First-principles data

At the VASP (PBEsol with hybrid band edges) level, Ge:Ga (N_Ga = 10^19.9 cm⁻³, T_growth = 750 °C) shows a log10 of the holes per cm³ of 19.90, a log10 of the compensating charge per cm³ of 12.24, a log10 of the solubility per cm³ of 20.54 and a supersaturation of -0.389 eV.

According to PBEsol, hexagonal TiRhAl2 in P-6m2, no. 187 has an elastic constant C13 of 106.7 GPa, an elastic constant C33 of 265.1 GPa, an elastic constant C44 of 99.18 GPa, a Drude plasma energy (mean over directions) of 4.633 eV, a Drude plasma energy (in the basal plane) of 5.110 eV and a Drude plasma energy (along c) of 3.489 eV.

At the r2SCAN+U+rVV10 level, orthorhombic NaTiCl3 in Pnma, no. 62 shows a largest atomic moment of 1.58 μB, a magnetisation of 0.21 T and a lead of parallel spins over the best other order of 2 meV per magnetic atom.

At the PBEsol level, trigonal HfMoN in P3m1, no. 156 (on the lattice of HfMoC) shows a mean distance to the nearest neighbour of 2.156 Å and a mean distance from the N site to its 6 nearest neighbours of 2.170 Å.

According to PBE+D3(BJ), an ultrathin sheet of tetragonal SnCuO2 in P4mm, no. 99 (1 layer) (remark: doubtful) has a cleavage energy of 0.4 J/m².

According to EAM (force field), AgCuAl in P3m1 has an elastic constant C44 of 32.80 GPa, a Poisson's ratio (Hill average) of 0.360, a longitudinal speed of sound in a polycrystal of 4.874 km/s, a transverse speed of sound in a polycrystal of 2.282 km/s and an elastic Debye temperature of 307.7 K.

According to HSE06, monoclinic Lu2HgF8 in Cm, no. 8 has a theoretical least direct gap of 5.53 eV, a theoretical band gap with spin-orbit coupling of 5.25 eV, a density of 8.29 g/cm³ and an energy above competing phases of 47 meV/atom.

At the r2SCAN level, rhombohedral Sc2Hf9N12 in R-3m, no. 166 shows a density of 11.45 g/cm³, a cohesive energy of 7.23 eV/atom and a states at Fermi level of 0.214 per eV per atom.

According to PET-MAD-S 1.6 (machine-learned potential), 3R-CaSi2 has a volume of 22 Å³ per atom. Measurements on CaSi2 (P-3m1) find a volume of 22.25 Å³/atom (diffraction).

According to PET-OMAD-S (machine-learned potential), WVC in I-4m2 has a lowest optical phonon at the zone centre (negative if imaginary) of 114.4 cm⁻¹.

At the HSE06 level, tetragonal SrZnO2 in P4/mmm, no. 123 shows a theoretical band gap of 0.6 eV. Experimentally, SrZnO2 (Pnma) has a band gap of 3.95 eV (nanostructure, optical absorption edge).

According to r2SCAN, Ca3Ni2 in I4/mmm (wavelength: 633, thickness: 10) has a least plasma energy over polarisations of 3.12 eV, a ratio of the second-greatest to the greatest of the three principal plasma energies of 0.89, a reflectance at 633 nm of 53 %, a plasmonic quality −ε1/ε2 at 633 nm of 0.46, a lightness L* of 73 and a redness a* of 6.